Calculated properties

compound, space group, system, method, remark, result, expt.
antimony(III) phosphate (SbPO4), P2_1/m, -, r2SCAN+rVV10, -, shear modulus 24.9 GPa; Young's modulus 63.4 GPa; Poisson's ratio ν 0.27; crystal density 4.46 g/cm³; bulk modulus 39.8 GPa; universal elastic anisotropy index 4.1, "density 4.45 g/cm³ (X-ray density), bulk modulus 36 GPa (monoclinic layered, 300 K, high-pressure powder XRD)"
InAu2Pd6, C2/m, -, DFT-r2SCAN, -, V_zz(In) -4.15 ×10²¹ V/m²; EFG asymmetry parameter η at the In site 0.53; In quadrupolar coupling magnitude 77.4 MHz; highest ν_NQR(In) 12.6 MHz, -
OsRa2H6, Fm-3m, -, DFT-r2SCAN, -, electron effective mass 1.20 m₀, -
Sb3AsS6, Pmc2_1, -, r2SCAN+rVV10 and r2SCAN, -, dimensionless Fröhlich coupling strength for electrons 1.29; electron polaron stabilization energy 31 meV; polaron effective mass m*_p (electron) 0.57 m₀; mean polar LO phonon energy 24 meV, -
Zn6Mg6Ba, Immm, -, DFT-r2SCAN, -, "ε″ (interband, 0.5 eV) 117; ε″ (interband, 0.75 eV) 89; ε″ (interband, 1 eV) 61; ε″ (interband, 1.25 eV) 55; ε″ (interband, 1.5 eV) 46; ε″ (interband, 2 eV) 22", -
gray arsenic, -, -2.4% biaxial strain in the (0001) plane, DFT (LDA), doubtful: it relaxed to a cell whose proportions differ from the given one's by over 8%, calculated band gap 0.00 eV, unstrained As (amorphous): band gap 1.18 eV (300 K)
FrAt2, C2/m, -, r2SCAN+SOC, -, spin-orbit-induced spin splitting in the valence band 0.00 meV; valence-band spin-splitting constant 0.00 eV Å; CB spin splitting 0.00 meV; conduction-band spin-splitting coefficient α 0.00 eV Å, -
Cu2CdSiSeS3, Cm, holes, r2SCAN+SOC, "The undoped crystal's own electrons and holes change the coefficient by 10 μV/K or more up to 10¹⁸ per cm³ at 900 K, and the second set's often at heavier doping and lower temperature too. Those values hang on the gap, and on giving electrons and holes the same relaxation time. r2SCAN usually makes a gap too narrow. HSE06 gives these bands a gap of 2.08 eV", "S (900 K, doping 1e+18 cm⁻³) 796 μV K⁻¹; S (900 K, doping 1e+19 cm⁻³) 613 μV K⁻¹; S (900 K, doping 1e+20 cm⁻³) 416 μV K⁻¹; S (900 K, doping 1e+21 cm⁻³) 224 μV K⁻¹", -
YPd4Sn, C2/m, -, DFT-r2SCAN, -, unscreened intraband plasma energy 4.10 eV; minimum unscreened ħω_p over polarizations 3.75 eV; LSPR quality factor −ε′/ε″ (λ = 633 nm) 0.23; absorptance averaged over the solar spectrum in the opaque limit 42 %; VLT (10 nm film) 32 %; width of the photon-energy range with hyperbolic dispersion 0.00 eV, -
Eu6BaH2Si3B6O26, P6mm, -, DFT-r2SCAN, -, in-plane (ab) hole effective mass 15 m₀; m_h* (∥ c) 4.7 m₀, -
dimethyltellurium diiodide (C2H6TeI2), C2/c, -, r2SCAN+rVV10, -, conduction-band density-of-states effective mass 2.2 m₀; N_c at 300 K 8.3e+19 cm⁻³; spacing of the two lowest CBs 0.00 eV; effective mass of a hole (m*_h) 0.43 m₀; hole DOS effective mass 3.0 m₀; N_V (300 K) 1.3e+20 cm⁻³, -
ZnPd5Ti4, P4/mmm, "neutral vacant titanium site (site 2 of 2), 40-atom cell", DFT-PBEsol, -, DOS within ~0.4 eV of E_F 0.970 states/eV per atom, -